DFT results

crystal & symmetry & system & method & remark & result & measured \\
\hline
NaSeBr4 & P-1, #2 & - & r²SCAN+rVV10 & - & first-neighbor distance r(Se–Br) 2.53 Å; first-neighbor distance r(Na–Br) 2.91 Å & - \\
PtTe2 & P63mc & sheet, 2 layers & rVV10 & - & cleavage energy E_cl 0.58 J m-2 & - \\
Pd3Ag4 & Immm & (100) surface, 5.6 Å film & WC & - & theoretical E_g 0.00 eV & - \\
Pd4SrAs2 & Cmmm, #65 & - & r2SCAN meta-GGA & - & electric field gradient V_zz at Sr -3.80 ×10²¹ V/m²; asymmetry parameter η of the Sr EFG tensor 0.10; Sr quadrupolar coupling constant C_Q (absolute value) 28.0 MHz; max. NQR freq. (Sr) 4.66 MHz; electric field gradient V_zz at As 15.3 ×10²¹ V/m²; asymmetry parameter η of the As EFG tensor 0.17 & - \\
ZnRb2I4 & P21/m, #11 & (001) surface plane, Rb termination above I, from the bulk band edges & HSE06 hybrid DFT & - & surface EA 1.58 eV & - \\
GaIrLa2 & P21/m, #11 & (20-1) surface plane & r2SCAN meta-GGA & - & E_surf 0.76 J m-2 & - \\
Ga3Zn4MgBa2 & P-4m2, #115 & - & r2SCAN meta-GGA & - & electron occupation of the 5p subshell per barium atom 6.0; occupied Ba 5p band center relative to the Fermi level -13.39 eV; electron occupation of the 3d subshell per zinc atom 10; occupied Zn 3d band center relative to the Fermi level -7.29 eV; electron occupation of the 4s subshell per gallium atom 1.6; occupied Ga 4s band center relative to the Fermi level -5.96 eV & - \\
InTa2B & P63/mmc, #194 & - & r2SCAN meta-GGA & - & bulk resistivity times mean free path along the axis where the product is largest 24.8 ×10⁻¹⁶ Ω m² & - \\
SrRuP2O8 & C2/m, #12 & - & r2SCAN meta-GGA & - & m_h* (2° from c) 5.5 m_e; hole effective mass along the b axis 7.2 m_e; m_h* (2° from a*) 29 m_e & - \\
UYO4 & I41/amd, #141 & - & DFT (PBEsol) & doubtful & electronic density of states near the Fermi level (within about 0.4 eV) 0.788 states/eV per atom; spin polarisation near the Fermi level 80.55 % & - \\
Co3Sc2Si & R-3m, #166 & - & r2SCAN meta-GGA & - & interband imaginary permittivity ε″ at 3 eV 12; interband imaginary permittivity ε″ at 5 eV 8.1 & - \\
NbTaAs4 & P1, #1 & - & PBEsol+DMFT & - & largest screened d-shell local moment in the paramagnetic phase 0.000 μB; largest instantaneous d-shell magnetic moment 1.710 μB; quasiparticle mass enhancement factor m*/m_b 1.030 & - \\
PaY2C2 & P-3m1, #164 & - & r2SCAN meta-GGA & - & V/N 20.5 Å³/atom & - \\
beta-K2SO4-type ZnRb2Br4 & - & (010) surface plane, Br termination above Rb2ZnBr2, from the bulk band edges & HSE06 hybrid DFT & - & surface ionization potential 7.37 eV & - \\
ScInW2N6 & Pm & - & DFT (PBEsol) & - & V/N 14.0 Å³/atom & - \\
K2NaGaAs2 & Ibam & holes & HSE06+SOC & - & thermoelectric power at 300 K and a carrier density of 1e+18 cm⁻³ 557 μV K⁻¹; thermoelectric power at 300 K and a carrier density of 1e+19 cm⁻³ 360 μV K⁻¹; thermoelectric power at 300 K and a carrier density of 1e+20 cm⁻³ 176 μV K⁻¹; thermoelectric power at 300 K and a carrier density of 1e+21 cm⁻³ 72 μV K⁻¹ & - \\
Au6Zn7 & R-3m & - & r2SCAN meta-GGA & - & V/N 15.6 Å³/atom & - \\
orthorhombic Sb2Se3 & - & neutral selenium-site vacancy, site 4c at 0.05 0.25 0.63, Se-rich & r²SCAN+rVV10 & - & unrelaxed defect formation energy 1.96 eV; total moment difference (final − initial) 0.0 μB & - \\
Cr5HgSe8 & C2/m, #12 & - & HSE06 hybrid DFT & - & theoretical E_g 0.00 eV & - \\
L12 TiIr3 & Pm-3m & at 20 GPa & r2SCAN meta-GGA & - & V/N 13.5 Å³/atom & TiIr3 (Pm-3m) at ambient pressure: volume 14.21 Å³/atom (diffraction) \\
Zn4Pd3Co & P4/mmm, #123 & - & r2SCAN meta-GGA & - & ΔH_f -0.42 eV atom⁻¹ & - \\
Fm-3m Rh(100) on Pm-3m TiIr3(100), fit 2 & - & - & r²SCAN+rVV10 & - & work of separation W_sep 6.89 J m-2; shortest nearest-neighbour distance across the interface 2.69 Å; ΔΦ (Rh relative to TiIr3) 0.0308 eV & - \\
hexagonal WC & P-6m2 & - & r2SCAN meta-GGA & - & percent change in lattice parameter a per 1% change in volume 0.36; Δc/c (%) per 1% ΔV/V 0.27 & - \\
Sn2Ca6Ge & P-62m, #189 & - & r2SCAN meta-GGA & - & K/G 1.44; v_l 4.69 km/s; transverse acoustic velocity 2.81 km/s; Debye-averaged speed of sound 3.11 km/s; Debye temperature θ_D 296 K; minimum lattice contribution to the thermal conductivity 0.58 W m⁻¹ K⁻¹ & - \\